Simulation summary

Crystal  Symmetry  measured  Method  Result
α-AgGaO₂  No. 166  -  r²SCAN  isotropic shear modulus 49.0 GPa; E_iso 133 GPa; Poisson's ratio of a randomly oriented polycrystal 0.361; elastic tensor component C11 259 GPa; elastic tensor component C12 94.6 GPa; elastic tensor component C13 79.6 GPa
GeO₄Zr  No. 88  -  revTPSS  isotropic shear modulus 87.9 GPa; E_iso 233 GPa; Poisson's ratio of a randomly oriented polycrystal 0.325; elastic tensor component C11 401 GPa; elastic tensor component C12 175 GPa; elastic tensor component C13 135 GPa
B₄C  No. 8  B4C (R-3m): Young's modulus = 450 GPa, Poisson's ratio = 0.17 (ceramic, density 2.52 g/cm3); B4C (phase not stated): shear modulus = 190 GPa (ceramic, 298 K, dense single-phase)  vdW-DF2  isotropic shear modulus 206 GPa; E_iso 474 GPa; Poisson's ratio of a randomly oriented polycrystal 0.151
CoSb₃  No. 204  shear modulus = 57 GPa (skutterudite, 298 K, 95% dense), Young's modulus = 136 GPa (skutterudite, 298 K, 99% dense), Poisson's ratio = 0.23 (skutterudite, 298 K, 99% dense)  rev-vdW-DF2  isotropic shear modulus 59.1 GPa; E_iso 145 GPa; Poisson's ratio of a randomly oriented polycrystal 0.226; elastic tensor component C11 188 GPa; elastic tensor component C12 37.8 GPa; elastic tensor component C13 37.8 GPa
fluorite CdF2  Fm-3m  shear modulus = 33.01 GPa (fluorite, 295 K, Hill average of single-crystal constants, ultrasonic pulse), Poisson's ratio = 0.358 (fluorite, 295 K, Hill average of single-crystal constants, ultrasonic pulse), C11 = 182.7 GPa, C12 = 66.2 GPa (fluorite, single crystal, 295 K)  BLYP  isotropic shear modulus 25.0 GPa; E_iso 68.5 GPa; Poisson's ratio of a randomly oriented polycrystal 0.372; elastic tensor component C11 158 GPa; elastic tensor component C12 54.5 GPa; elastic tensor component C13 54.5 GPa
antifluorite Mg₂Sn  -  shear modulus = 34.2 GPa (Voigt average from measured stiffnesses), C11 = 82 GPa, C12 = 20.8 GPa  r2SCAN+D3  isotropic shear modulus 37.9 GPa; E_iso 90.1 GPa; Poisson's ratio of a randomly oriented polycrystal 0.189; elastic tensor component C11 91.7 GPa; elastic tensor component C12 26.4 GPa; elastic tensor component C13 26.4 GPa
MnP-type AsCr  -  -  vdW-DF-cx  isotropic shear modulus 76.9 GPa; E_iso 183 GPa; Poisson's ratio of a randomly oriented polycrystal 0.192; elastic tensor component C11 194 GPa; elastic tensor component C12 72.6 GPa; elastic tensor component C13 65.2 GPa
fluorite-type AuIn₂  -  -  revPBE  isotropic shear modulus 17.2 GPa; E_iso 46.0 GPa; Poisson's ratio of a randomly oriented polycrystal 0.340; elastic tensor component C11 69.0 GPa; elastic tensor component C12 37.3 GPa; elastic tensor component C13 37.3 GPa
Cs2W3O9(TeO3)  P63  -  AM05  isotropic shear modulus 24.3 GPa; E_iso 62.3 GPa; Poisson's ratio of a randomly oriented polycrystal 0.281; elastic tensor component C11 150 GPa; elastic tensor component C12 57.8 GPa; elastic tensor component C13 22.6 GPa
spinel Cr₂FeO₄  -  shear modulus = 104.9 GPa (chromite, spinel, single crystal, 298 K), C11 = 322.5 GPa (chromite, single crystal, 298 K), C12 = 143.7 GPa (chromite, single crystal, 298 K)  BEEF-vdW  isotropic shear modulus 60.0 GPa; E_iso 160 GPa; Poisson's ratio of a randomly oriented polycrystal 0.334; elastic tensor component C11 209 GPa; elastic tensor component C12 136 GPa; elastic tensor component C13 136 GPa
Eu  Im-3m  Eu (bcc, Im-3m): shear modulus = 7.9 GPa (300 K), Young's modulus = 18.2 GPa, Poisson's ratio = 0.152  r2SCAN+D4  isotropic shear modulus 9.88 GPa; E_iso 24.5 GPa; Poisson's ratio of a randomly oriented polycrystal 0.238
hcp Sc  P63/mmc  shear modulus = 29.1 GPa (α, close-packed hexagonal, 300 K), Young's modulus = 75.2 GPa (α, hcp, 300 K), Poisson's ratio = 0.268 (single crystal, Hill average of measured single-crystal constants), C11 = 99.3 GPa (single crystal), C12 = 45.7 GPa (α, close-packed hexagonal, single crystal, 300 K), C13 = 29.4 GPa (295 K, measured values compiled by Hearmon)  AM05  isotropic shear modulus 34.1 GPa; E_iso 85.1 GPa; Poisson's ratio of a randomly oriented polycrystal 0.249; elastic tensor component C11 106 GPa; elastic tensor component C12 38.6 GPa; elastic tensor component C13 28.4 GPa
InN  -  C12 = 104 GPa (298 K); InN (P63mc): C11 = 225 GPa (film, grazing-incidence inelastic x-ray scattering), C13 = 108 GPa (film, grazing-incidence inelastic x-ray scattering)  revTPSS  isotropic shear modulus 48.3 GPa; E_iso 129 GPa; Poisson's ratio of a randomly oriented polycrystal 0.336; elastic tensor component C11 202 GPa; elastic tensor component C12 105 GPa; elastic tensor component C13 89.6 GPa
alpha-AlHO₂  -  shear modulus = 117.2 GPa (by Brillouin spectroscopy, on a single crystal)  MS2  isotropic shear modulus 117 GPa; E_iso 280 GPa; Poisson's ratio of a randomly oriented polycrystal 0.199; elastic tensor component C11 332 GPa; elastic tensor component C12 96.6 GPa; elastic tensor component C13 76.9 GPa
Nb4AlC3  P63/mmc  shear modulus = 127 GPa, Young's modulus = 306 GPa, Poisson's ratio = 0.2 (413 MAX phase)  vdW-DF3-opt2  isotropic shear modulus 150 GPa; E_iso 368 GPa; Poisson's ratio of a randomly oriented polycrystal 0.225; elastic tensor component C11 434 GPa; elastic tensor component C12 128 GPa; elastic tensor component C13 135 GPa
modified-fluorite O₂Ru  -  -  HSEsol  isotropic shear modulus 163 GPa; E_iso 419 GPa; Poisson's ratio of a randomly oriented polycrystal 0.283; elastic tensor component C11 484 GPa; elastic tensor component C12 241 GPa; elastic tensor component C13 241 GPa
Ti5Si3  P63/mcm  shear modulus = 96 GPa (single crystal, Hill average of elastic constants measured by resonance), Young's modulus = 268 GPa (nanoindentation), Poisson's ratio = 0.22 (hexagonal D88 (Mn5Si3 type), single crystal, derived from measured single-crystal elastic constants), C11 = 285 GPa (hexagonal Ti5Si3, 298 K), C66 = 89.3 GPa (single crystal, rectangular parallelepiped resonance)  r²SCAN  isotropic shear modulus 102 GPa; E_iso 249 GPa; Poisson's ratio of a randomly oriented polycrystal 0.219; elastic tensor component C11 300 GPa; elastic tensor component C66 91.8 GPa
AlB2-type B₂Ti  -  shear modulus = 249 GPa (ceramic), Young's modulus = 551 GPa (hexagonal, ceramic, hot pressed), Poisson's ratio = 0.11 (ceramic, hot pressed), C11 = 690 GPa (hexagonal, single crystal, 298 K), C12 = 48.98 GPa (single crystal, 300 K), C13 = 93 GPa (single crystal, dynamic resonance)  r2SCAN+D3  isotropic shear modulus 276 GPa; E_iso 617 GPa; Poisson's ratio of a randomly oriented polycrystal 0.117; elastic tensor component C11 696 GPa; elastic tensor component C12 66.6 GPa; elastic tensor component C13 109 GPa
CuMnO2  C2/m  -  LAK  isotropic shear modulus 46.8 GPa; E_iso 124 GPa; Poisson's ratio of a randomly oriented polycrystal 0.324; elastic tensor component C11 113 GPa; elastic tensor component C12 55.0 GPa; elastic tensor component C13 73.5 GPa
wurtzite CdSe  -  shear modulus = 15.3 GPa, Young's modulus = 42 GPa, Poisson's ratio = 0.37, C11 = 70.46 GPa (hexagonal, single crystal, 298 K), C12 = 45.2 GPa (hexagonal, single crystal, constant electric field), C13 = 39.3 GPa (hexagonal, single crystal, constant electric field)  PBE  isotropic shear modulus 14.6 GPa; E_iso 39.4 GPa; Poisson's ratio of a randomly oriented polycrystal 0.353; elastic tensor component C11 65.2 GPa; elastic tensor component C12 37.4 GPa; elastic tensor component C13 30.8 GPa
Ni₂O₄Si spinel  -  shear modulus = 106 GPa (spinel, single crystal, 298 K), C11 = 366 GPa (single crystal, 293 K, Brillouin spectroscopy), C12 = 155 GPa (spinel, single crystal, 298 K); Ni2O4Si (olivine, Pnma): Poisson's ratio = 0.29 (single crystal, 298 K, Hill average of single-crystal constants, Brillouin scattering)  LAK  isotropic shear modulus 103 GPa; E_iso 265 GPa; Poisson's ratio of a randomly oriented polycrystal 0.293; elastic tensor component C11 343 GPa; elastic tensor component C12 148 GPa; elastic tensor component C13 148 GPa
buetschliite (C₂CaK₂O₆)  -  -  rev-vdW-DF2  isotropic shear modulus 23.0 GPa; E_iso 60.2 GPa; Poisson's ratio of a randomly oriented polycrystal 0.307; elastic tensor component C11 127 GPa; elastic tensor component C12 41.1 GPa; elastic tensor component C13 31.4 GPa
MnP-type CoP  -  -  AM05  isotropic shear modulus 123 GPa; E_iso 313 GPa; Poisson's ratio of a randomly oriented polycrystal 0.269; elastic tensor component C11 399 GPa; elastic tensor component C12 165 GPa; elastic tensor component C13 134 GPa
hcp Tm  P63/mmc  shear modulus = 30.5 GPa (hcp, 300 K), Young's modulus = 73.9 GPa (hcp), Poisson's ratio = 0.213 (hcp), C11 = 92.5 GPa (ultrasonic velocities at room temperature), C12 = 33.5 GPa (ultrasonic velocities at room temperature)  PBEsol  isotropic shear modulus 32.9 GPa; E_iso 80.5 GPa; Poisson's ratio of a randomly oriented polycrystal 0.223; elastic tensor component C11 92.5 GPa; elastic tensor component C12 27.5 GPa; elastic tensor component C13 24.6 GPa
L12 Rh₃Zr  -  -  rev-vdW-DF2  isotropic shear modulus 118 GPa; E_iso 302 GPa; Poisson's ratio of a randomly oriented polycrystal 0.276; elastic tensor component C11 336 GPa; elastic tensor component C12 170 GPa; elastic tensor component C13 170 GPa
geversite (PtSb₂)  -  C11 = 260 GPa (pyrite, single crystal, 298 K, ultrasonic pulse-echo), C12 = 68 GPa (pyrite, single crystal, 298 K, ultrasonic pulse-echo)  HSE06+D3  isotropic shear modulus 81.4 GPa; E_iso 205 GPa; Poisson's ratio of a randomly oriented polycrystal 0.260; elastic tensor component C11 290 GPa; elastic tensor component C12 68.7 GPa; elastic tensor component C13 68.7 GPa
α-Cr  -  shear modulus = 121 GPa (isotropic-solid value), Young's modulus = 280 GPa, Poisson's ratio = 0.21 (polycrystal, 295 K), C11 = 350 GPa (single crystal, 300 K), C12 = 67.8 GPa (single crystal, 300 K)  HSE06+D3  isotropic shear modulus 123 GPa; E_iso 273 GPa; Poisson's ratio of a randomly oriented polycrystal 0.107; elastic tensor component C11 285 GPa; elastic tensor component C12 31.2 GPa; elastic tensor component C13 31.2 GPa
rhombohedral BiFeO₃  No. 161  C11 = 215 GPa (by acoustic pump-probe spectroscopy, on a single crystal)  AM05  isotropic shear modulus 33.6 GPa; E_iso 91.2 GPa; Poisson's ratio of a randomly oriented polycrystal 0.357; elastic tensor component C11 211 GPa; elastic tensor component C12 125 GPa; elastic tensor component C13 51.1 GPa
AlCNb₂ MAX phase  No. 194  shear modulus = 117 GPa (polycrystal, ultrasonic speeds of sound), Young's modulus = 286 GPa (polycrystal, ultrasonic speeds of sound), Poisson's ratio = 0.21  RPBE  isotropic shear modulus 112 GPa; E_iso 275 GPa; Poisson's ratio of a randomly oriented polycrystal 0.226; elastic tensor component C11 303 GPa; elastic tensor component C12 86.1 GPa; elastic tensor component C13 111 GPa
CaFeO₆Si₂  No. 15  shear modulus = 61 GPa (hedenbergite)  AM05  isotropic shear modulus 57.3 GPa; E_iso 147 GPa; Poisson's ratio of a randomly oriented polycrystal 0.279; elastic tensor component C11 205 GPa; elastic tensor component C12 68.1 GPa; elastic tensor component C13 60.7 GPa